## Sr5Sn2 in C2/c
r2SCAN results
volume per atom: 42.4 Å³/atom

## HgCdSSe in Cm
Stillinger-Weber (force field) results
volume per atom: 26.4 Å³/atom

## Mg2PbSnSe4 in Pmm2
r2SCAN results
volume per atom: 24.7 Å³/atom

## ZnCl2 in R-3m
r2SCAN+rVV10 results
volume per atom: 20.9 Å³/atom
expt.: ZnCl2 (P21/c): volume 25.10 Å³/atom (diffraction)

## KAlO3 in P4mm
r2SCAN results
volume per atom: 13.8 Å³/atom

## Hf6AlP2 in Fddd
r2SCAN+rVV10 results
volume per atom: 18.3 Å³/atom

## HfPtSe3Te in C2/m
r2SCAN+D3(BJ) results
volume per atom: 24.9 Å³/atom

## MgCo2Pb in P4/mmm
PBEsol results
volume per atom: 14.5 Å³/atom

## Rb2K3AgBr6 in C2/m
r2SCAN+rVV10 results
volume per atom: 34.5 Å³/atom

## TiCoAgAl in P4mm
PET-OMat-S (machine-learned potential) results
volume per atom: 14.6 Å³/atom

## SrPd4O8 in R-3m
r2SCAN results
volume per atom: 15.2 Å³/atom

## NpHO in R-3m
r2SCAN results
volume per atom: 14.0 Å³/atom

## ordered Ba1.5Sr0.5SiO4 in Amm2
PBEsol results
volume per atom: 13.3 Å³/atom

## LaZnAg3Si2 in Amm2
PBEsol results
volume per atom: 18.0 Å³/atom

## Ca3LaAl8 in P3m1
r2SCAN results
volume per atom: 21.6 Å³/atom

## Ti3Ag5 in Amm2
WC results
volume per atom: 16.6 Å³/atom

## Bi2O3 in P-3m1
r2SCAN results
volume per atom: 15.3 Å³/atom
expt.: Bi2O3 (P-421c): volume 16.88 Å³/atom (diffraction)

## IrAsTe in Pmn21, -1% biaxial strain parallel to (100)
HSE06 results
volume per atom: 20.1 Å³/atom

## HfTi5C3 in C2/m
r2SCAN results
volume per atom: 13.7 Å³/atom

## CaMo2O4 in I41/amd
r2SCAN+U results
volume per atom: 13.6 Å³/atom

## Pu2Pt2Sn in P4/mbm
r2SCAN results
volume per atom: 22.7 Å³/atom

## Mn2Co3Si in P63/mmc
r2SCAN results
volume per atom: 12.2 Å³/atom

## Rb6NpO6 in R-3
r2SCAN results
volume per atom: 21.6 Å³/atom

## CaPt3Sn2 in P6/mmm
r2SCAN results
volume per atom: 20.5 Å³/atom